| formula | symmetry | functional | remark | result | expt. |
|---|---|---|---|---|---|
| RbS₂ | I4/mmm, #139 | PBE+D3 | - | volume 32.4 Å³ per atom | - |
| Mg3MnTe4 | Amm2 | r2SCAN+rVV10 | - | density 3.88 g/cm³; energy above competing phases 44 meV/atom; cohesive energy 3.23 eV/atom | - |
| CoNiSi₄ | R3̄m, #166 | r2SCAN | - | resistivity at 300 K of a square wire 8 nm wide in r2SCAN 21.0 μΩ cm | - |
| Ag | Fm3̄m, #225 | PBEsol | doubtful | elastic Debye temperature 238.8 K | Debye temperature = 225 K (compiled low-temperature limit) |